Calculated properties

[DFT (r2SCAN)] CaH₂P₄O₁₂ [P2₁/c]: volume = 13 Å³/atom [expt.: volume 12.79 Å³/atom (diffraction)]
[DFT (r2SCAN)] MnIrPtAl [I4̄m2]: elastic constant (C11) = 320 GPa, elastic constant (C12) = 142 GPa, elastic constant (C13) = 185 GPa, elastic constant (C33) = 284 GPa, elastic constant (C44) = 118 GPa, elastic constant (C66) = 133 GPa
[DFT (r2SCAN)] Zr₃Rh₂CuAl₃ [P6̄2m]: field gradient Vzz (Cu) = 3.69 ×10²¹ V/m², field gradient's asymmetry (Cu) = 0.00, quadrupole coupling size (Cu) = 19.6 MHz, highest NQR line (Cu) = 9.82 MHz, field gradient Vzz (Al) = 1.53 ×10²¹ V/m², field gradient's asymmetry (Al) = 0.94
[r2SCAN+rVV10] Y₆SiAs₂Te₃ [C2/m]: mean Bader charge (Y) = 1.73 e, mean Bader charge (Si) = -2.20 e, mean Bader charge (As) = -1.96 e, mean Bader charge (Te) = -1.43 e